Computed values

r2SCAN meta-GGA gives a random solid solution of V0.5Mo0.5P4 (No. 15) a volume of 16.3 Å³/atom.
HSE06 hybrid DFT predicts that GaAlNAs (No. 160) has a volume of 16.3 Å³/atom.
r2SCAN meta-GGA gives Li2O2 (Pnma) a volume of 8.1 Å³/atom. When Li2O2 (P63/mmc) is measured, the volume is 8.47 Å³/atom (diffraction).
r²SCANh gives TiSnO3 (No. 160) a volume of 12.5 Å³/atom.
r²SCAN+U gives RaAc2Mn2O7 (No. 139) a volume of 14.3 Å³/atom.
DFT-LDA predicts that ScTaO4 (scandium tantalate) (No. 14) has a volume of 11.5 Å³/atom.
r²SCAN+rVV10 gives Sc2LiCu2 (No. 139) a volume of 17.3 Å³/atom.
r²SCAN+rVV10 predicts that C8H5ClO3 (No. 14) has a volume of 10.2 Å³/atom.
r²SCAN+rVV10 gives BaSrSeF2 (No. 99) a volume of 26.1 Å³/atom.
r2SCAN meta-GGA predicts that a random solid solution of Cr0.25Ta0.75B2 (No. 191) has a volume of 8.9 Å³/atom.
r2SCAN meta-GGA gives cubic zirconium dioxide (No. 225) a volume of 11.0 Å³/atom. In experiments on it, the volume is 11.34 Å³/atom (diffraction).
r2SCAN meta-GGA predicts that Mg5SSe4 (No. 71) (at a pressure of 8 GPa) has a volume of 18.0 Å³/atom.